Computed values

According to r2SCAN+rVV10, rubidium iodate (#160) has a cell volume per atom of 18 Å³ per atom. As measured, RbIO3 (Pm-3m) has a volume of 18.47 Å³/atom (diffraction).
At the r2SCAN with independent particles and HSE06's gap, at long wavelengths level, Cs2N12Sr (#63) shows a long-wavelength birefringence in the independent-particle approximation of 0.396 and a n(0) (IPA) of 1.79.